With HSE06, we obtain for Li on Zn's site next to interstitial H in InGaZnO4 [P2/m] (an ordered alloy) a binding energy (Li_{Zn}^{0} + H_{i}^{+} -> (Li_{Zn}-H_{i})^{+}, energy released on pairing) of 0.46 eV and a binding energy (Li_{Zn}^{-} + H_{i}^{+} -> (Li_{Zn}-H_{i})^{0}, energy released on pairing) of 0.91 eV.
With r²SCAN, we obtain for Ca2Ni7InP3 [I-4m2] a stiffness matrix element C11 of 220 GPa, a stiffness matrix element C12 of 67.4 GPa, a stiffness matrix element C13 of 117 GPa, a stiffness matrix element C33 of 195 GPa, a stiffness matrix element C44 of 71.6 GPa and a stiffness matrix element C66 of 40.3 GPa.
With HSE06, we obtain for a (010) slab of P1 Sb1 Sn1 Zn1 [Cc, no. 9] (outermost layer Zn, subsurface P, from the bulk band edges) a conduction band minimum below the vacuum level of 4.09 eV.
Calculations on Hg1 Tm1 [Pm-3m, no. 221] with r²SCAN yield a modulus of rigidity of 32.4 GPa, an elastic modulus (E) of 85.6 GPa, a Poisson's ratio (μ) of 0.32, a calculated density of 12.7 g/cm³, a bulk modulus of 79.7 GPa and a universal anisotropy index A^U of 0.70.
With r²SCAN, we obtain for Bi1 Cu3 Pd4 [P4/mmm, no. 123] a nearest-neighbour Pd–Cu distance of 2.61 Å and a nearest-neighbour Pd–Bi distance of 2.81 Å.
With r²SCAN, we obtain for Al4 Cu3 La2 Pt1 [P-4m2, no. 115] a La 5d PDOS per atom integrated over occupied states of 2.3, a centroid of the occupied La 5d PDOS (E_F = 0) of -2.22 eV, a La 4f PDOS per atom integrated over occupied states of 0.1, a centroid of the occupied La 4f PDOS (E_F = 0) of -1.81 eV, a Pt 5d PDOS per atom integrated over occupied states of 9.0 and a centroid of the occupied Pt 5d PDOS (E_F = 0) of -3.75 eV.
With r2SCAN+rVV10, we obtain for the MoO2(100) (P4_2/mnm)/Ni3Se2(10-11) (R32) interface a work of separation W_sep of 0.46 J/m², a shortest nearest-neighbour distance across the interface of 1.98 Å and a contact potential difference (CPD) of 1.52 eV.
With N12, we obtain for a (010) slab of Ag2 Cu3 In1 [Cm, no. 8] (9.1 Å slab) a density of states within about 0.2 eV of the Fermi energy of 0.387 states/eV per atom.
With r²SCAN, we obtain for ScHf4S8 [R-3m] a stiffness matrix element C11 of 165 GPa, a stiffness matrix element C12 of 36.0 GPa, a stiffness matrix element C13 of 36.7 GPa, a stiffness matrix element C33 of 94.5 GPa, a stiffness matrix element C44 of 41.2 GPa and a stiffness matrix element C14 of -10.8 GPa.
Calculations on rock-salt CaTe [Fm-3m, no. 225] with r2SCAN+D3 yield a lattice parameter a of 6.336 Å. As measured, CaTe (Fm-3m) has a = 6.345 Å (rocksalt).
Calculations on S4 Se6 Sn4 Ti1 [P3m1, no. 156] with r2SCAN+D3(BJ) yield a volume per atom of 24.2 Å3/atom.
With HISS, we obtain for Hg1 Mg3 S4 [Cmmm, no. 65] (+1.8% shear deformation between [100] and [010]) a lowest q = 0 optical phonon frequency ν_opt (minus sign if imaginary) of 61.42 cm^-1.
With r²SCAN, we obtain for Ca2HfTiAs4 [P2/m] an average Bader volume per Ca atom of 13.6 Å^3, an average Bader volume per Hf atom of 14.1 Å^3, an average Bader volume per Ti atom of 10.9 Å^3 and an average Bader volume per As atom of 31.0 Å^3.
With r2SCAN+U+rVV10, we obtain for MoBr4Cl [P-1] a total magnetic moment per atom of 0.17 μB/atom.
Calculations on Mg1 O2 Sr1 [P4/nmm, no. 129] (using the BaMgO2 cell parameters) with AM05 (remark: without LO-TO splitting) yield a maximum zone-center phonon frequency (no LO-TO splitting) of 538 cm^-1.
With r2SCAN with HSE06's shift, we obtain for amorphous Sb0.53Se0.27Te0.13Ge0.07 (remark: a learned potential made the glass) an index of refraction at 1550 nm of 4.995.
Calculations on TlMgVO4 [F-43m] with r2SCAN + SOC yield a VB spin splitting of 0.00 meV, a spin splitting of the conduction band of 62 meV and a spin-splitting strength α in the conduction band of 0.36 eV Å.
With r²SCAN, we obtain for Ga3 Ni1 Sr2 Zn4 [P-4m2, no. 115] a Sr 4d PDOS at E_F (states/eV/Sr atom) of 0.43, a Ni 3d PDOS at E_F (states/eV/Ni atom) of 0.70, a Zn 3d PDOS at E_F (states/eV/Zn atom) of 0.013, a Ga 4s PDOS at E_F (states/eV/Ga atom) of 0.039 and a Ga 4p PDOS at E_F (states/eV/Ga atom) of 0.55.
With r²SCAN, we obtain for a neutral O vacancy defect in La2 O6 Pt1 Zn1 [R-3, no. 148] (supercell of 30 atoms) a maximum host-atom displacement of 0.356 Å.
Calculations on Ag1 K1 Te3 U1 [Cmcm, no. 63] with r2SCAN+rVV10 yield a density-of-states mass of conduction electrons of 3.0 m_0, an effective DOS N_c (T = 300 K) of 1.3e+20 cm⁻³, a CB1–CB2 separation within the CBM spin channel of 0.13 eV, a m_h of 3.3 m_0, a hole density-of-states effective mass of 6.7 m_0 and a N_v at 300 K of 4.4e+20 cm⁻³.
With r2SCAN+rVV10, we obtain for Bi1 Pd2 Sr1 [Pmmn, no. 59] a modulus of rigidity of 17.3 GPa, an elastic modulus (E) of 46.5 GPa, a Poisson's ratio (μ) of 0.34, a calculated density of 8.83 g/cm³, a bulk modulus of 48.1 GPa and a universal anisotropy index A^U of 1.3.
Calculations on As1 In1 S3 [Cmc2_1, no. 36] with r2SCAN+D3(BJ) yield a lowest q = 0 optical phonon frequency ν_opt (minus sign if imaginary) of 11.98 cm^-1.
Calculations on TlPuWO6 [Imma] with r2SCAN+U yield a total magnetic moment per atom of 0.33 μB/atom.
With r²SCAN, we obtain for Ba2Zn3 [Cmce] a main component V_zz of the EFG tensor at Ba of -10.2 ×10²¹ V/m², a quadrupole asymmetry parameter for barium of 0.58, a modulus of the barium nuclear quadrupole coupling e²Qq/h of 58.2 MHz and a highest-frequency Ba NQR line of 30.7 MHz.
With r²SCAN, we obtain for Fe4 Mn1 Zn1 [P-3m1, no. 164] (remark: metallic, and in good metals electrons carry most of the heat) a K/G of 2.46, a speed of longitudinal sound waves of 5.10 km/s, a transverse elastic wave velocity v_t of 2.62 km/s, an average sound speed v_avg of 2.93 km/s, a θ_D of 378 K and an amorphous limit of the lattice thermal conductivity of 1.1 W/m·K.
With r²SCAN, we obtain for Hf2 W1 Zn1 [P4/mmm, no. 123] a mean net atomic charge of Hf from Bader analysis of 1.20 e, a mean net atomic charge of W from Bader analysis of -1.43 e and a mean net atomic charge of Zn from Bader analysis of -0.98 e.
With r2SCAN+D3(BJ), we obtain for Cd1 O4 Sn3 [I4mm, no. 107] a volume per atom of 16.5 Å3/atom.
With HSE06, we obtain for Cl8 Hg2 Mn1 Tl1 [P-1, no. 2] a computed minimum direct band gap of 2.26 eV and a computed fundamental gap including spin–orbit effects of 2.25 eV.
Calculations on Bi2 Eu1 I1 O4 [P4/mmm, no. 123] with r2SCAN and HSE06 yield a wavenumber ν̃ of the most intense IR line of 271 cm^-1, an integrated IR intensity (strongest peak) of 4647 km/mol, a total intensity of the IR-active modes of 7190 km/mol and a highest polar LO phonon frequency of 507 cm^-1.
With r2SCAN+rVV10, we obtain for PbSe [P63mc] a modulus of rigidity of 20.2 GPa, an elastic modulus (E) of 50.8 GPa, a Poisson's ratio (μ) of 0.26, a calculated density of 8.03 g/cm³, a bulk modulus of 34.7 GPa and a universal anisotropy index A^U of 0.69. Experiment gives PbSe (Fm-3m) a shear modulus of 26.2 GPa (isotropic average of measured elastic constants), a Young's modulus of 64.8 GPa, a Poisson's ratio of 0.28 and a density of 8.1 g/cm³ (300 K). Experiment gives PbSe (rock salt, Fm-3m) a bulk modulus of 47.9 GPa (298 K, high-pressure neutron powder diffraction).
Calculations on Bi2 O8 Ru1 Y1 [Cmmm, no. 65] with r²SCAN yield a largest sphere-integrated spin magnetisation of 1.40 μ_B.
Calculations on Ce2H2BrCl3 [P3m1] with r2SCAN+rVV10 yield a Ce 5d PDOS per atom integrated over occupied states of 1.7, a Ce 4f PDOS per atom integrated over occupied states of 1.2, a band center ε_4f − E_VBM of occupied Ce states of -0.40 eV, a H 1s PDOS per atom integrated over occupied states of 1.1, a band center ε_1s − E_VBM of occupied H states of -3.44 eV and a Br 4p PDOS per atom integrated over occupied states of 5.3.